| formula | space group | case | functional | remark | result | expt. |
|---|---|---|---|---|---|---|
| tetragonal W6MoCr | P4/mmm, #123 | - | DFT (r2SCAN) | - | rigidity modulus 148 GPa; modulus of elasticity 382 GPa; negative ratio of transverse to axial strain 0.29; density ρ 16.9 g/cm^3; bulk modulus B 305 GPa; AU 0.07 | - |
| tetragonal Y4ZrCu | P4/mmm, #123 | at the lattice parameters of Sc4ZrCu | rev-vdW-DF2 | - | DOS near EF (about ±0.2 eV) 1.049 states/eV per atom | - |
| tetragonal VCr4Al | P4/mmm, #123 | - | DFT (r2SCAN) | - | volume-normalised absorption cross-section of a small spherical particle in water over 400–700 nm 8.2 μm²/μm³; volume-normalised absorption cross-section of a small spherical particle in water over 700–1350 nm 2.8 μm²/μm³ | - |
| tetragonal La2TiPd3Sb4 | P-4m2, #115 | - | DFT (r2SCAN) | - | 11 component of the elastic stiffness tensor in Voigt notation 111 GPa; 12 component of the elastic stiffness tensor in Voigt notation 78.2 GPa; 13 component of the elastic stiffness tensor in Voigt notation 88.2 GPa; 33 component of the elastic stiffness tensor in Voigt notation 125 GPa; 44 component of the elastic stiffness tensor in Voigt notation 33.7 GPa; 66 component of the elastic stiffness tensor in Voigt notation 39.6 GPa | - |
| orthorhombic Ba2FeSbS5 | Pnma, #62 | - | hybrid DFT (HSE06) | - | computed direct gap Eg^dir 2.30 eV | band gap = 0.95 eV (orthorhombic Pnma, powder, UV-vis-NIR absorption) |
| tetragonal LaCu2SbAs | P4/nmm, #129 | - | DFT (r2SCAN) | - | imaginary part of the interband dielectric function at 3 eV 15; imaginary part of the interband dielectric function at 5 eV 7.4 | - |
| amorphous In48Ga28Zn24 oxide | - | - | r2SCAN+rVV10 | a learned potential made the glass | harmonic cV at 100 K 0.188 J/(g K); harmonic cV at 150 K 0.271 J/(g K); harmonic cV at 200 K 0.334 J/(g K); harmonic cV at 250 K 0.380 J/(g K); harmonic cV at 300 K 0.414 J/(g K); harmonic cV at 400 K 0.455 J/(g K) | - |
| tetragonal Sr5Pd2Ag | I4/mcm, #140 | - | DFT (r2SCAN) | - | imaginary part of the interband dielectric function at 3 eV 4.9; imaginary part of the interband dielectric function at 5 eV 2.5 | - |
| orthorhombic SrGaAs | Pnma, #62 | for T = 600 K | r2SCAN+rVV10 | - | median phonon mean free path for heat conduction 8.7 nm; κ-weighted median phonon speed 2.1 km/s; median relaxation time τ of the heat carriers 3.9 ps | - |
| tetragonal MgHg4Se5 | I-4m2, #119 | vacant Se site (Va_{Se}), 2c site (0, 0.5, 0.25) | hybrid DFT (HSE06) | - | (+2/+1) level relative to the valence band maximum 0.42 eV; (+2/+1) level's depth below the conduction band minimum 0.00 eV; (+1/0) level relative to the valence band maximum 0.42 eV; (+1/0) level's depth below the conduction band minimum 0.00 eV | - |
| tetragonal Mg2Rh4GaGe | P4/mmm, #123 | - | DFT (r2SCAN) | - | EFG tensor eigenvalue Vzz for Ge 0.27 ×10²¹ V/m²; asymmetry parameter η of the Ge EFG tensor 0.00; absolute value of eQV_zz/h at the germanium nucleus 1.27 MHz; highest ν_NQR(Ge) 0.212 MHz | - |
| FeCuBi2O6 | R3 | - | hybrid DFT (HSE06) | not the ground state; doubtful: the result may have an error that comes from the set-up or the analysis | strong optical absorption onset E_onset at 10 μm⁻¹ 0.947 eV; reflectivity R(λ = 589 nm) 47.59 %; real part of the complex refractive index at 589 nm 2.296; imaginary refractive index (589 nm) 2.581; real part of the complex refractive index at 193 nm 2.273; imaginary refractive index (193 nm) 1.754 | - |
| cubic HfOS (hafnium oxysulfide) | P2_13, #198 | (111) face, terminated by 3 S over 3 Hf, from the bulk band edges | hybrid DFT (HSE06) | - | VBM depth below vacuum 7.66 eV | - |
| monoclinic Rb2KYbF6 | P2_1/c, #14 | - | DFT (r2SCAN) | - | on-site magnetic moment m_Yb 0.96 μ_B | - |
| rhombohedral Mg2NiGaO6 | R3, #146 | +0.5% (0001) biaxial strain | GAM | - | magnetization M 0.10 μB per atom | - |
| orthorhombic Sr2Rh2Zn | Immm, #71 | - | DFT (r2SCAN) | - | plasma frequency 3.70 eV; r.m.s. Fermi speed 5.38 ×10⁵ m/s; ρ0λ product 20.2 ×10⁻¹⁶ Ω m²; ωp,min 2.94 eV; max. plasma freq. 4.07 eV; product of bulk resistivity and mean free path (ρ0λ) along the optimal axis 17.1 ×10⁻¹⁶ Ω m² | - |
| monoclinic AgCdInSe3 | Cm, #8 | p-type conduction | HSE06 + spin-orbit coupling | - | Seebeck coefficient at 300 K and a carrier concentration of 1e+18 cm⁻³ 529 μV K⁻¹; Seebeck coefficient at 300 K and a carrier concentration of 1e+19 cm⁻³ 333 μV K⁻¹; Seebeck coefficient at 300 K and a carrier concentration of 1e+20 cm⁻³ 151 μV K⁻¹; Seebeck coefficient at 300 K and a carrier concentration of 1e+21 cm⁻³ 25 μV K⁻¹ | - |
| orthorhombic HoNi5Si3 | Pnma, #62 | - | DFT (r2SCAN) | - | enthalpy of formation -0.72 eV/atom | - |
| tetragonal BaAu2GaGe | I-4m2, #119 | - | DFT (r2SCAN) | - | nearest-neighbour bond length d(Au–Ga) 2.63 Å; nearest-neighbour bond length d(Au–Ge) 2.63 Å; nearest-neighbour bond length d(Ba–Ga) 3.57 Å | - |
| trigonal LaPtAsO6 | P312, #149 | - | GW (G0W0@HSE06) | - | computed VBM–CBM gap 5.06 eV | - |
| orthorhombic Ba7Ca8ZnO16 | Pmn2_1, #31 | - | r2SCAN0 | - | computed VBM–CBM gap 4.53 eV | - |
| monoclinic CsLiPaTe3 | P2_1/m, #11 | - | r2SCAN+rVV10 | - | mean atoms-in-molecules (AIM) basin volume for Cs 40.2 Å^3; mean atoms-in-molecules (AIM) basin volume for Li 3.9 Å^3; mean atoms-in-molecules (AIM) basin volume for Pa 23.6 Å^3; mean atoms-in-molecules (AIM) basin volume for Te 51.7 Å^3 | - |
| Rb3SmBi2Te6 | C2/m | - | r2SCAN+rVV10 | - | nearest-neighbour bond length d(Bi–Te) 3.16 Å; nearest-neighbour bond length d(Sm–Te) 3.16 Å; nearest-neighbour bond length d(Rb–Te) 3.63 Å | - |
| NaCdCrCl6 | P-31c | - | r2SCAN+U+rVV10 | - | magnetization M 0.00 μB per atom | - |
| trigonal CaMgPt2Al2 | P-3m1, #164 | - | DFT (r2SCAN) | - | product of resistivity and electron mean free path along the least favourable axis 18.2 ×10⁻¹⁶ Ω m² | - |
| C6H8KN5O2 | C2/c | - | r2SCAN+rVV10 | - | bulk modulus K 16 GPa | - |
| monoclinic SrVF7 | P2_1/m, #11 | - | DFT (r2SCAN) | - | band-gap shift per unit pressure -15.7 meV/GPa; computed band gap volume deformation potential 0.88 eV; computed volume deformation potential of the minimum direct band gap 0.42 eV; bulk modulus B 56.3 GPa | - |
| rhombohedral BaZrO3 (barium zirconate) | R-3c, #167 | p-type conduction | r2SCAN + spin-orbit coupling | - | Seebeck coefficient at 600 K and a carrier concentration of 1e+18 cm⁻³ 818 μV K⁻¹; Seebeck coefficient at 600 K and a carrier concentration of 1e+19 cm⁻³ 620 μV K⁻¹; Seebeck coefficient at 600 K and a carrier concentration of 1e+20 cm⁻³ 422 μV K⁻¹; Seebeck coefficient at 600 K and a carrier concentration of 1e+21 cm⁻³ 225 μV K⁻¹ | - |
| monoclinic C14H16O4Se | C2/c, #15 | - | r2SCAN+rVV10 | - | EFG tensor eigenvalue Vzz for Se 46.3 ×10²¹ V/m²; asymmetry parameter η of the Se EFG tensor 0.74 | - |
| tetragonal RbNaS | P4/nmm, #129 | - | r2SCAN+rVV10 | - | highest AO figure of merit for longitudinal acoustic waves 2.09 10⁻¹⁵ s³/kg; maximum Brillouin figure of merit n⁷p²/(ρv) 65.5 10⁻⁹ m² s/kg; pressure dependence of the mean index of refraction d⟨n⟩/dP 5.32 10⁻³ per GPa; stress-optical constant C_max 9.00 per TPa | - |
| long-period superstructure ε-Cu3Sn | - | - | DFT (r2SCAN) | - | mean on-site force constant Φii of Cu 74 N/m; mean on-site force constant Φii of Sn 129 N/m | - |
| monoclinic Ti6ZnAl2 | C2/m, #12 | - | DFT (r2SCAN) | - | cell volume per atom 16.5 Å3/atom | - |